DFT results

- orthorhombic NaScGeS4 (Pnma, #62): G0W0 with the Bethe-Salpeter equation (from r²SCAN) calculated optical gap by G0W0 and the Bethe-Salpeter equation 2.98 eV, energy of the lowest direct exciton by G0W0 and the Bethe-Salpeter equation 2.98 eV, calculated binding energy of the exciton that the optical gap counts 0.46 eV
- chalcopyrite zinc silicon diarsenide: G0W0 with the Wannier-Mott model (from r²SCAN) (remark: with the binding by the Wannier-Mott model) calculated optical gap by G0W0 and the Bethe-Salpeter equation 1.92 eV, energy of the lowest direct exciton by G0W0 and the Bethe-Salpeter equation 1.92 eV [experiment: band gap 1.7 eV]